Calculated properties

r2SCAN meta-GGA gives Ti4VCo5 (P4/mmm) a bulk modulus of 169 GPa. r²SCAN+rVV10 predicts that a cubic ThN(100)/cubic AlAs(100) stack has a shortest distance across of 1.97 Å and an interface dipole of -2.02 eV. r2SCAN meta-GGA predicts that Ni5Rh2Pt5 (C2/m) has an elastic constant (C11) of 341 GPa, an elastic constant (C12) of 194 GPa, an elastic constant (C13) of 174 GPa, an elastic constant (C22) of 308 GPa, an elastic constant (C23) of 200 GPa and an elastic constant (C33) of 326 GPa. HSE06+SOC predicts that conduction electrons in GaV3O9 (C2/c) has a Seebeck coefficient at 600 K (doping 1e+18 per cm³) of -739 μV/K, a Seebeck coefficient at 600 K (doping 1e+19 per cm³) of -540 μV/K, a Seebeck coefficient at 600 K (doping 1e+20 per cm³) of -342 μV/K and a Seebeck coefficient at 600 K (doping 1e+21 per cm³) of -146 μV/K. HSE06 hybrid DFT gives Sr2CdGeN (P21/m) a volume of 25 Å³/atom. r2SCAN meta-GGA predicts that ScZn4Ga2 (Cmmm) has a states at the Fermi level of 0.29 per eV per atom. r²SCAN+rVV10 predicts that Fm-3m Cs2PbCl6(111) on I41/amd ThSiO4(100) has a work of separation of 0.583 J/m², a shortest distance across of 2.89 Å and an interface dipole of -1.11 eV. DFT (PBEsol) predicts that SbAlBP3 (Imm2) has a density of states within about 0.2 eV of the Fermi level of 0.222 states/eV per atom. r²SCAN+U gives Cs3Np2OCl10 (C2/m) an other spins edge below the valence band top of 0.53 eV and an other spins edge above the conduction band bottom of 0.75 eV. r²SCAN+rVV10 gives C15H11BrO3S (P-1) a mean Bader basin volume (C) of 10.5 Å³, a mean Bader basin volume (H) of 6.5 Å³, a mean Bader basin volume (O) of 16.8 Å³, a mean Bader basin volume (S) of 6.7 Å³ and a mean Bader basin volume (Br) of 32.7 Å³. r²SCAN+SOC predicts that SrYAgTe2S (Cmcm) (remark: The undoped crystal's own electrons and holes change the coefficient by 10 μV/K or more up to 10¹⁸ per cm³ at 900 K, and the second set's often at heavier doping and lower temperature too. Those values hang on the gap, and on giving electrons and holes the same relaxation time. r2SCAN usually makes a gap too narrow. HSE06 gives these bands a gap of 1.39 eV) has a undoped Seebeck coefficient (900 K) of -10 μV/K. HSE06 hybrid DFT gives γ-trilithium phosphate a calculated least direct gap of 7.87 eV and a calculated band gap with spin-orbit coupling of 7.87 eV. In the lab, it shows an optical gap of 8.37 eV (single crystal, 78 K, optical absorption edge at K = 100 cm-1) and a band gap of 8.0 eV (γ, single crystal).